Calculated properties

B1 Cu2 Pt4 Sc2 [I4/mmm, #139] by HSE06 hybrid DFT (remark: without LO-TO splitting) -> highest-frequency Γ mode without LO–TO splitting 637 cm-1
Al1 Au1 Pd2 [P4/mmm, #123] by r2SCAN meta-GGA (remark: without LO-TO splitting) -> highest-frequency Γ mode without LO–TO splitting 325 cm-1
Cr1 P1 Te1 [P213, #198] by r2SCAN meta-GGA (remark: without LO-TO splitting) -> highest-frequency Γ mode without LO–TO splitting 333 cm-1
orthorhombic lanthanum orthoferrite [Pnma, #62] by r²SCAN+U (remark: without LO-TO splitting) -> highest-frequency Γ mode without LO–TO splitting 666 cm-1 [experiment: highest zone-centre phonon 642 cm⁻¹ (at 80 K, by Raman scattering, on a powder)]
strontium zincate [R-3m, #166], at 6 GPa by HSE06 hybrid DFT (remark: without LO-TO splitting) -> highest-frequency Γ mode without LO–TO splitting 806 cm-1
C6 Hf1 Mo2 Ti4 Zr1 [Pm, #6] by PET-OMat-S (machine-learned potential) (remark: without LO-TO splitting) -> highest-frequency Γ mode without LO–TO splitting 667 cm-1
white tin (elemental tin), -2.4% uniaxial strain along [100] by HSE06 hybrid DFT (remark: without LO-TO splitting) -> highest-frequency Γ mode without LO–TO splitting 133 cm-1 [experiment: unstrained Sn (β-Sn, I41/amd): highest zone-centre phonon 132.5 cm⁻¹ (Γ5 mode, neutron scattering)]
Ni1 O8 Pt1 Ru2 [Immm, #71] by PET-OMat-S (machine-learned potential) (remark: without LO-TO splitting) -> highest-frequency Γ mode without LO–TO splitting 700 cm-1
barium silicide [P4332, #212], +2% biaxial strain in the (111) plane, other dimensions held by MACE-MPA-0 (machine-learned potential) (remark: without LO-TO splitting) -> highest-frequency Γ mode without LO–TO splitting 278 cm-1 [experiment: BaSi2 (orthorhombic, Pnma): highest zone-centre phonon 486 cm⁻¹ (film, Raman microscopy)]
Mo1 Ti2 V3 [R-3m, #166] by HSE06 hybrid DFT (remark: without LO-TO splitting) -> highest-frequency Γ mode without LO–TO splitting 355 cm-1
ZrSnS3Se [Pmn21] by PET-OMat-S+D3(BJ) (machine-learned potential) (remark: without LO-TO splitting) -> highest-frequency Γ mode without LO–TO splitting 332 cm-1
Ba1 Ca1 Ga4 O8 [Imm2, #44] by r2SCAN meta-GGA (remark: without LO-TO splitting) -> highest-frequency Γ mode without LO–TO splitting 781 cm-1
Al5 P1 Sb4 [I-4, #82] by r2SCAN meta-GGA (remark: without LO-TO splitting) -> highest-frequency Γ mode without LO–TO splitting 390 cm-1
ZrCoNiZn [F-43m] by PET-OMat-S (machine-learned potential) (remark: without LO-TO splitting) -> highest-frequency Γ mode without LO–TO splitting 222 cm-1
Ba2UAu2S5 [C2/m] by DFT (PBEsol) (remark: without LO-TO splitting) -> highest-frequency Γ mode without LO–TO splitting 304 cm-1
Nb3 S5 Se5 Sn2 [P3m1, #156] by rVV10 (remark: without LO-TO splitting) -> highest-frequency Γ mode without LO–TO splitting 340 cm-1